DFT results

According to LAK, BaAu (space group R-3m) (in the BaIr lattice) has a computed band gap of 0.00 eV.
At the HISS level, HfZrSSe3 (space group P1) shows a computed band gap of 1.48 eV.
According to HSE06 hybrid DFT, Hf2Ti2IrCu (space group P4/mmm) (ε_biax = -2.4% in the (001) plane) has a computed band gap of 0.00 eV.
According to rev-vdW-DF2, HfZrVS6 (space group P3m1) (strained +4.5% in shear between [11-20] and [1-100]) has a computed band gap of 0.00 eV.
According to r2SCAN+rVV10, C13H15N3O3 (space group Cc) has a computed band gap of 3.47 eV.
According to HSE06 hybrid DFT, CsYHgF6 (space group P312) (+2% axial strain in the [0001] direction) has a computed band gap of 5.43 eV.
According to GLLB-SC, NaMg2AlSeS3 (space group Cm) has a computed band gap of 5.84 eV.
In the lab, GaSe (P-6m2) shows a band gap of 2.01 eV (hexagonal layered, 300 K, photoluminescence). At the HSE06 hybrid DFT level, 2H ε-gallium(II) selenide shows a computed band gap of 1.60 eV.
According to HSE06@PBE, RbGaHf2O6 (space group P4/mmm) (+1.5% biaxial strain in the (110) plane) has a computed band gap of 3.22 eV.
At the HSE06 hybrid DFT level, K2NaAuF6 (space group Fm-3m) (remark: doubtful: a missing or small moment may come from starting with too little spin, or none) shows a computed band gap of 0.00 eV.
According to HSE06 hybrid DFT, V4O3F9 (space group P1) has a computed band gap of 2.46 eV.
In the lab, RbPb2Br5 (I4/mcm) shows an optical gap of 3.47 eV (polarized optical absorption edge). At the HSE06 hybrid DFT level, RbPb2Br5 (space group I4/mcm) shows a computed band gap of 3.82 eV.